[r2SCAN+U] LiMn2O4 (C2/m, No. 12): formation energy per atom = -2.07 eV atom⁻¹ [measured: LiMn2O4 (Fd-3m): formation enthalpy = -1381 kJ/mol, or -2.044 eV/atom (298 K)]
[DFT (LDA)] cubic perovskite LaAlO3 (remark: doubtful: it includes the strain energy of another functional's geometry): formation energy per atom = -3.72 eV atom⁻¹ [measured: LaAlO3 (perovskite, R-3c): formation enthalpy = -1801.6 kJ/mol (298 K)]
[DFT-r2SCAN] Sr3Zn2Ga2 (C2/m, No. 12): formation energy per atom = -0.35 eV atom⁻¹
[DFT-r2SCAN] MgPtTeO6 (P-31c): formation energy per atom = -1.40 eV atom⁻¹
[DFT-PBEsol] SrCaNi8Sn4 (I422, No. 97): formation energy per atom = -0.37 eV atom⁻¹
[DFT-r2SCAN] Mg2V2O7 (C2/c, No. 15): formation energy per atom = -2.77 eV atom⁻¹ [measured: Mg2V2O7 (triclinic, P-1): formation enthalpy = -2835.9 kJ/mol (298 K)]
[DFT-PBEsol] LaIrNi (Imma): formation energy per atom = -0.55 eV atom⁻¹
[LAK] WSiO4 (Pmm2, No. 25), ordered, space group Pmm2, 40% unlike pairs (remark: doubtful: it includes the strain energy of another functional's geometry): formation energy per atom = -2.31 eV atom⁻¹
[DFT-PBEsol] Sc6AsPS4 (Pmmn, No. 59), (2,2) superlattice: formation energy per atom = -1.85 eV atom⁻¹
[r2SCAN+U] LiCu3MnTeO6 (C2, No. 5): formation energy per atom = -1.31 eV atom⁻¹
[DFT-PBEsol] TaGeSe2 (P63/mmc, No. 194): formation energy per atom = -0.50 eV atom⁻¹
[r2SCAN+U] PbCuAs2O7 (P21/c, No. 14): formation energy per atom = -1.39 eV atom⁻¹
[DFT-r2SCAN] VPd3Pt2 (Cmmm, No. 65): formation energy per atom = -0.29 eV atom⁻¹
[DFT-r2SCAN] LaPt4Al (Cmmm, No. 65): formation energy per atom = -1.10 eV atom⁻¹
[DFT-r2SCAN] K2BaPu2O7 (I4/mmm, No. 139): formation energy per atom = -2.83 eV atom⁻¹
[DFT-r2SCAN] La4ZrN5 (C2/m, No. 12): formation energy per atom = -1.60 eV atom⁻¹
[DFT-r2SCAN] Sc3PtC (Imma, No. 74): formation energy per atom = -0.89 eV atom⁻¹
[DFT-r2SCAN] CrMnIrGa (F-43m, No. 216): formation energy per atom = -0.42 eV atom⁻¹
[DFT-r2SCAN] YCo4Al8 (I4/mmm, No. 139): formation energy per atom = -0.47 eV atom⁻¹
[DFT-HSE06] Sn2B3N3F4 (P1, No. 1): formation energy per atom = -1.77 eV atom⁻¹
[DFT-r2SCAN] Li10ZnP4 (P-43m): formation energy per atom = -0.73 eV atom⁻¹
[DFT-r2SCAN] Y2Fe15Co2 (R-3m, No. 166): formation energy per atom = 0.00 eV atom⁻¹
[PBE0] orthorhombic NaTaO3 (Pnma, No. 62): formation energy per atom = -2.76 eV atom⁻¹ [measured: formation enthalpy = -1378 kJ/mol (orthorhombic perovskite, powder, 298 K, oxide melt solution calorimetry with thermochemical cycle)]
[DFT-r2SCAN] La2Fe2SiGe3 (Cm, No. 8): formation energy per atom = -0.48 eV atom⁻¹
[r2SCAN+U] RbCoMn2O6 (P-31m, No. 162): formation energy per atom = -1.81 eV atom⁻¹
[DFT-r2SCAN] LiNi7 (Fm-3m, No. 225): formation energy per atom = 0.00 eV atom⁻¹
[DFT-r2SCAN] FePd3Sb8 (R-3, No. 148): formation energy per atom = -0.21 eV atom⁻¹
[r2SCAN+D3] Ni2In-type MnPtGa: formation energy per atom = -0.66 eV atom⁻¹
[DFT-r2SCAN] PdCu3Au2 (Cmmm, No. 65): formation energy per atom = -0.10 eV atom⁻¹
[r2SCAN+rVV10] Si3PH9 (P21/c): formation energy per atom = -0.02 eV atom⁻¹
[DFT-r2SCAN] BaPbO2 (P21/c): formation energy per atom = -2.06 eV atom⁻¹
[DFT-r2SCAN] La5Pd5Ag2 (C2/m): formation energy per atom = -0.67 eV atom⁻¹